Computed values

DFT-PBEsol predicts that sodium lutetium sulfide (C2/m) has a shear modulus (Hill average) of 34.58 GPa, a Young's modulus (Hill average) of 84.81 GPa, a highest zone-centre vibration of the computed cell of 283.4 cm⁻¹, a Poisson's ratio (Hill average) of 0.226, a longitudinal speed of sound in a polycrystal of 4.360 km/s and a transverse speed of sound in a polycrystal of 2.594 km/s.

PET-OMAD-S (machine-learned potential) gives blue gold (AuIn2) (under 4 GPa) a shear modulus (Hill average) of 19.64 GPa, a Young's modulus (Hill average) of 54.96 GPa, an elastic constant C11 of 113.5 GPa, an elastic constant C12 of 79.16 GPa, an elastic constant C44 of 21.48 GPa and a Poisson's ratio (Hill average) of 0.399.

SevenNet-0 (machine-learned potential) predicts that Sr2TiNbO6 (P4/mmm) has a shear modulus (Hill average) of 79.08 GPa, a Young's modulus (Hill average) of 204.6 GPa, an elastic constant C11 of 302.5 GPa, an elastic constant C12 of 97.53 GPa, an elastic constant C13 of 99.55 GPa and an elastic constant C33 of 287.8 GPa.

MACE-MPA-0 (machine-learned potential) predicts that Ti2NbCN2 (P3m1) has a shear modulus (Hill average) of 161.7 GPa, a Young's modulus (Hill average) of 406.6 GPa, an elastic constant C11 of 480.4 GPa, an elastic constant C12 of 169.5 GPa, an elastic constant C13 of 191.6 GPa and an elastic constant C33 of 447.0 GPa.

When unstrained GeTe (R3m) is measured, the shear modulus is 23.4 GPa (ultrasonic pulse-echo time of flight) and the Young's modulus is 50.9 GPa (resonant ultrasound spectroscopy at room temperature). DFT-PBEsol predicts that α-germanium telluride (R3m) (+1% isotropic strain within the (0001) plane) has a shear modulus (Hill average) of 30.22 GPa, a Young's modulus (Hill average) of 73.19 GPa, an elastic constant C11 of 101.1 GPa, an elastic constant C12 of 16.85 GPa and an elastic constant C13 of 24.72 GPa.

PET-OMAD-S (machine-learned potential) gives TiRe (Pm-3m) a shear modulus (Hill average) of 72.30 GPa, a Young's modulus (Hill average) of 195.6 GPa, an elastic constant C11 of 326.4 GPa, an elastic constant C12 of 168.3 GPa, an elastic constant C44 of 68.14 GPa and a Poisson's ratio (Hill average) of 0.352.

PET-OMAD-S (machine-learned potential) predicts that TiCuIrAl (F-43m) has a shear modulus (Hill average) of 46.58 GPa, a Young's modulus (Hill average) of 128.6 GPa, an elastic constant C11 of 198.2 GPa, an elastic constant C12 of 169.0 GPa, an elastic constant C44 of 95.98 GPa and a Poisson's ratio (Hill average) of 0.380.

When LiBr (Fm-3m) is measured, the shear modulus is 15.02 GPa (NaCl structure, polycrystal, 298 K, Voigt-Reuss-Hill average of single-crystal constants, from single-crystal elastic constants), the Young's modulus is 37.67 GPa (NaCl structure, polycrystal, 298 K, Voigt-Reuss-Hill average of single-crystal constants, from single-crystal elastic constants), the C11 is 39.4 GPa (rocksalt), the C12 is 18.9 GPa (300 K) and the C44 is 19.1 GPa (single crystal, 298 K). DFT-PBEsol predicts that rock-salt LiBr (Fm-3m) has a shear modulus (Hill average) of 19.15 GPa, a Young's modulus (Hill average) of 47.09 GPa, an elastic constant C11 of 53.15 GPa, an elastic constant C12 of 16.94 GPa and an elastic constant C44 of 19.88 GPa.

Experiment gives Cu3AsS4 (phase not stated) a shear modulus of 47.5 GPa (298 K, ultrasound) and a Young's modulus of 132 GPa (298 K). DFT-PBEsol predicts that Cu3AsS4 (I-42m) has a shear modulus (Hill average) of 33.57 GPa, a Young's modulus (Hill average) of 88.97 GPa, an elastic constant C11 of 113.3 GPa, an elastic constant C12 of 69.94 GPa, an elastic constant C13 of 71.33 GPa and an elastic constant C33 of 111.3 GPa.

PET-OMAD-S (machine-learned potential) gives ScNi2In (Fm-3m) a shear modulus (Hill average) of 50.60 GPa, a Young's modulus (Hill average) of 134.1 GPa, an elastic constant C11 of 165.7 GPa, an elastic constant C12 of 109.1 GPa, an elastic constant C44 of 74.66 GPa and a Poisson's ratio (Hill average) of 0.325.

DFT-PBEsol predicts that GeSi3 (P3m1) has a shear modulus (Hill average) of 58.60 GPa, a Young's modulus (Hill average) of 143.7 GPa, an elastic constant C11 of 175.9 GPa, an elastic constant C12 of 50.32 GPa and an elastic constant C13 of 33.72 GPa.

PET-OMAD-S (machine-learned potential) gives cubic rubidium telluride a shear modulus (Hill average) of 5.93 GPa, a Young's modulus (Hill average) of 15.34 GPa, an elastic constant C11 of 21.12 GPa, an elastic constant C12 of 8.04 GPa, an elastic constant C44 of 5.56 GPa and a highest zone-centre vibration of the computed cell of 82.63 cm⁻¹.

DFT-PBEsol gives SrHgO2 (R-3m) (-0.75% isotropic strain within the (0001) plane) a shear modulus (Hill average) of 14.73 GPa, a Young's modulus (Hill average) of 41.08 GPa, an elastic constant C11 of 79.88 GPa, an elastic constant C12 of 36.65 GPa and an elastic constant C13 of 53.18 GPa.

PET-OMAD-S (machine-learned potential) predicts that K2Li2TeS (Imma) has a shear modulus (Hill average) of 13.88 GPa, a Young's modulus (Hill average) of 34.07 GPa, a highest zone-centre vibration of the computed cell of 374.7 cm⁻¹, an energy of mixing from KLiTe and KLiS in the P4/nmm structure of 28.25 meV/atom, a Poisson's ratio (Hill average) of 0.227 and a longitudinal speed of sound in a polycrystal of 3.780 km/s.

PBE+D3(BJ) predicts that GaBP2 (R3m) (+3% isotropic strain within the (0001) plane) has a shear modulus (Hill average) of 72.81 GPa, a Young's modulus (Hill average) of 170.8 GPa, an elastic constant C11 of 166.9 GPa, an elastic constant C12 of 32.11 GPa and an elastic constant C13 of 36.88 GPa.

Experiment gives CdSe (P63mc) a shear modulus of 15.3 GPa, a Young's modulus of 50 GPa, a C11 of 74.1 GPa, a C12 of 45.2 GPa, a C13 of 39.3 GPa (hexagonal, single crystal, constant electric field) and a C33 of 83.6 GPa (hexagonal, single crystal, constant electric field). Stillinger-Weber (force field) predicts that wurtzite CdSe (P63mc) has a shear modulus (Hill average) of 31.29 GPa, a Young's modulus (Hill average) of 78.57 GPa, an elastic constant C11 of 97.11 GPa, an elastic constant C12 of 33.85 GPa, an elastic constant C13 of 29.66 GPa and an elastic constant C33 of 101.3 GPa.

In the lab, unstrained RbF (Fm-3m) shows a shear modulus of 12.7 GPa and a C44 of 9.25 GPa (300 K). In the lab, unstrained RbF (NaCl structure, Fm-3m) shows a Young's modulus of 33.35 GPa (polycrystal, 298 K, Voigt-Reuss-Hill average of single-crystal constants, from single-crystal elastic constants). In the lab, unstrained RbF (rock salt, Fm-3m) shows a C11 of 57 GPa (single crystal) and a C12 of 12.5 GPa (single crystal). DFT-PBE gives rubidium fluoride (Fm-3m) (at the lattice parameters of CsF) a shear modulus (Hill average) of 6.74 GPa, a Young's modulus (Hill average) of 16.04 GPa, an elastic constant C11 of 12.89 GPa, an elastic constant C12 of 6.47 GPa and an elastic constant C44 of 11.02 GPa.

DFT-PBEsol gives CuAu-ordered InGaSb2 (P-4m2) a shear modulus (Hill average) of 24.43 GPa, a Young's modulus (Hill average) of 62.40 GPa, an elastic constant C11 of 82.50 GPa, an elastic constant C12 of 21.40 GPa, an elastic constant C13 of 35.48 GPa and an elastic constant C33 of 70.05 GPa.

PET-OMat-S (machine-learned potential) predicts that CoPtGeSi (Pmc21) has a shear modulus (Hill average) of 65.92 GPa, a Young's modulus (Hill average) of 174.2 GPa, a Poisson's ratio (Hill average) of 0.321, a longitudinal speed of sound in a polycrystal of 4.918 km/s, a transverse speed of sound in a polycrystal of 2.525 km/s and an elastic Debye temperature of 347.4 K.

In the lab, PbSe (Fm-3m) shows a shear modulus of 25.9 GPa (clausthalite), a Young's modulus of 64.3 GPa (polycrystal, resonant ultrasound spectroscopy), a C11 of 123.7 GPa (rock salt, 298 K), a C12 of 19 GPa (cubic) and a C44 of 15.9 GPa (rock salt, 298 K). DFT-PBEsol predicts that rock-salt PbSe (Fm-3m) has a shear modulus (Hill average) of 30.07 GPa, a Young's modulus (Hill average) of 76.02 GPa, an elastic constant C11 of 138.3 GPa, an elastic constant C12 of 11.45 GPa and an elastic constant C44 of 17.29 GPa.

PET-OMAD-S (machine-learned potential) gives B2 Mo0.5W0.5 (Pm-3m) a shear modulus (Hill average) of 107.7 GPa, a Young's modulus (Hill average) of 286.2 GPa, a highest zone-centre vibration of the computed cell of 236.6 cm⁻¹, an energy of mixing from Mo and W in the Im-3m structure of -5.154 meV/atom, a Poisson's ratio (Hill average) of 0.329 and a longitudinal speed of sound in a polycrystal of 5.310 km/s.

PET-OMAD-S (machine-learned potential) predicts that Mo2CSi (P-6m2) has a shear modulus (Hill average) of 143.3 GPa, a Young's modulus (Hill average) of 361.9 GPa, an elastic constant C11 of 387.8 GPa, an elastic constant C12 of 187.2 GPa, an elastic constant C13 of 171.9 GPa and an elastic constant C33 of 454.7 GPa.

PET-OMAD-S (machine-learned potential) predicts that sperrylite (platinum diarsenide) has a shear modulus (Hill average) of 76.97 GPa, a Young's modulus (Hill average) of 195.7 GPa, an elastic constant C11 of 274.6 GPa, an elastic constant C12 of 76.65 GPa, an elastic constant C44 of 65.01 GPa and a Poisson's ratio (Hill average) of 0.271.

MACE-MPA-0 (machine-learned potential) predicts that HfGe2SiO8 (C222) has a shear modulus (Hill average) of 78.83 GPa, a Young's modulus (Hill average) of 204.8 GPa, a Poisson's ratio (Hill average) of 0.299, a longitudinal speed of sound in a polycrystal of 6.767 km/s, a transverse speed of sound in a polycrystal of 3.624 km/s and an elastic Debye temperature of 540.8 K.

Stillinger-Weber (force field) predicts that HgZn2S3 (P3m1) has a shear modulus (Hill average) of 27.02 GPa, a Young's modulus (Hill average) of 73.36 GPa, an elastic constant C11 of 128.7 GPa, an elastic constant C12 of 66.12 GPa, an elastic constant C13 of 64.00 GPa and an elastic constant C33 of 126.5 GPa.

PET-OMAD-S (machine-learned potential) predicts that MgSr (Pm-3m) has a shear modulus (Hill average) of 11.81 GPa, a Young's modulus (Hill average) of 29.57 GPa, an elastic constant C11 of 27.48 GPa, an elastic constant C12 of 16.03 GPa, an elastic constant C44 of 19.10 GPa and a Poisson's ratio (Hill average) of 0.252.

PET-OMat-S (machine-learned potential) predicts that rubidium dichloroiodide (R-3m) has a shear modulus (Hill average) of 1.56 GPa, a Young's modulus (Hill average) of 4.44 GPa, an elastic constant C11 of 11.48 GPa, an elastic constant C12 of 10.46 GPa, an elastic constant C13 of 7.47 GPa and an elastic constant C33 of 10.73 GPa.

In the lab, ZnSe (F-43m) shows a shear modulus of 29.1 GPa, a Young's modulus of 70.3 GPa (polycrystal, CVD material), a C11 of 80.96 GPa (cubic, single crystal, 298 K), a C12 of 48.8 GPa (298 K), a C44 of 39.84 GPa (cubic, single crystal, 300 K, ultrasonic) and a Poisson's ratio of 0.28 (zinc blende). PET-OMAD-S (machine-learned potential) predicts that zinc selenide has a shear modulus (Hill average) of 27.90 GPa, a Young's modulus (Hill average) of 72.82 GPa, an elastic constant C11 of 85.20 GPa, an elastic constant C12 of 50.91 GPa, an elastic constant C44 of 38.65 GPa and a Poisson's ratio (Hill average) of 0.305.

PET-OMAD-S (machine-learned potential) predicts that ordered Ba0.5Sr0.5 (Pm-3m) has a shear modulus (Hill average) of 5.44 GPa, a Young's modulus (Hill average) of 13.79 GPa, a highest zone-centre vibration of the computed cell of 90.05 cm⁻¹, an energy of mixing from Ba and Sr in the Im-3m structure of 1.354 meV/atom and a Poisson's ratio (Hill average) of 0.269.

PET-OMat-S (machine-learned potential) gives SrSi2 (P-3m1) a shear modulus (Hill average) of 38.44 GPa, a Young's modulus (Hill average) of 93.06 GPa, an elastic constant C11 of 115.9 GPa, an elastic constant C12 of 41.43 GPa, an elastic constant C13 of 23.91 GPa and an elastic constant C33 of 83.01 GPa.

PET-OMat-S (machine-learned potential) gives WMoIrCu (Pmm2) a shear modulus (Hill average) of 96.88 GPa, a Young's modulus (Hill average) of 258.2 GPa, a Poisson's ratio (Hill average) of 0.333, a longitudinal speed of sound in a polycrystal of 5.030 km/s, a transverse speed of sound in a polycrystal of 2.519 km/s and an elastic Debye temperature of 344.5 K.

DFT-PBEsol gives rock-salt SrSe (Fm-3m) a shear modulus (Hill average) of 29.45 GPa, a Young's modulus (Hill average) of 72.96 GPa, an elastic constant C11 of 108.6 GPa, an elastic constant C12 of 15.49 GPa and an elastic constant C44 of 21.49 GPa.